First-principles data

Sc4CoCu2Al [No. 166] | DFT (r2SCAN) | resistivity times mean free path along worst axis 16.7 ×10⁻¹⁶ Ω m² | spin polarisation of current 25 %
LaBi3Ti3O12 [Pc] | DFT (r2SCAN) | static permittivity 87.1; vs observed: LaBi3Ti3O12 (phase not stated): static permittivity 186 (ceramic, at 100 kHz)
YPtAu [No. 107] | DFT (r2SCAN) | electrons per atom (filled shells, Y 4d) 2.1 | band centre from the Fermi level (filled shells, Y 4d) -2.82 eV | electrons per atom (filled shells, Pt 5d) 9.1 | band centre from the Fermi level (filled shells, Pt 5d) -2.56 eV | electrons per atom (filled shells, Au 5d) 9.6 | band centre from the Fermi level (filled shells, Au 5d) -4.57 eV
Hf2ZrPtAu2Al3 [No. 38] | DFT (r2SCAN) | elastic constant (C44) 68.7 GPa | elastic constant (C55) 105 GPa | elastic constant (C66) 104 GPa
Co6Ni3Ir [P21/m] | DFT (r2SCAN) | energy of formation -0.01 eV/atom
NiBi2 [No. 12], (20-1) face, outermost layer a half-occupied layer of Bi, subsurface Bi | DFT (r2SCAN) | tensile surface stress averaged over directions 0.3 N/m
NaMn3CrSe5 [No. 40] | DFT (r2SCAN) | largest atomic moment 4.32 μB | magnetisation 0.00 T | lead of parallel spins over the best other order -93 meV per magnetic atom
BaAl2Si2 [No. 139], conduction electrons | r²SCAN+SOC (remark: The undoped crystal's own electrons and holes change the coefficient by 10 μV/K or more up to 10²¹ per cm³ at 300 K, up to 10²¹ at 600 K and up to 10²¹ at 900 K, and the second set's often at heavier doping and lower temperature too. Those values, of which some even have their sign reversed, hang on the overlap, and on giving electrons and holes the same relaxation time. r2SCAN can close a real gap. HSE06 gives these bands no gap) | Seebeck coefficient at 300 K (doping 1e+18 per cm³) 2 μV/K | Seebeck coefficient at 300 K (doping 1e+19 per cm³) 2 μV/K | Seebeck coefficient at 300 K (doping 1e+20 per cm³) 1 μV/K | Seebeck coefficient at 300 K (doping 1e+21 per cm³) 0 μV/K
Na3Co(CO3)(PO4) [No. 4] | r²SCAN+U (remark: without LO-TO splitting) | top optical phonon 1538 cm-1
BaZnMnF6 [P312] | r²SCAN+U | effective density of valence states at 300 K 1.6e+21 per cm³ | distance to the next valence band of its spin 0.00 eV | distance to the valence top of the other spin 2.08 eV
Fe2AgGa3 [No. 123] | DFT (PBEsol) | lowest optical phonon at the zone centre (negative if imaginary) 48.07 cm⁻¹
Ca2RhZn6 [No. 164] | DFT (r2SCAN) | colour CIELAB (L*) 86 | colour CIELAB (a*) 0.00 | colour CIELAB (b*) 2 | colour CIELAB (C*) 2
Y4MgAg3 [No. 47] | DFT (r2SCAN) | energy of formation -0.26 eV/atom
VPt3 [Pm-3m], +1.5% uniaxial strain along [001] | CHGNet 0.3.0 (machine-learned potential) | volume 15.1 Å³/atom; vs observed: unstrained VPt3 (Pm-3m): volume 14.49 Å³/atom (diffraction)
Sn(SeO3)2 [No. 146] | r²SCAN+rVV10 | energy above hull 62 meV/atom | cohesive energy 4.01 eV/atom | density 4.76 g/cm³ | formation energy with spin-orbit coupling -1.118 eV/atom; vs observed: Sn(SeO3)2 (α, cubic, Pa-3): density 4.534 g/cm³ (single crystal, calculated from X-ray cell)
Ba4Hf3TiO12 [Amm2] | hybrid DFT (HSE06) | computed band gap with spin-orbit coupling 4.50 eV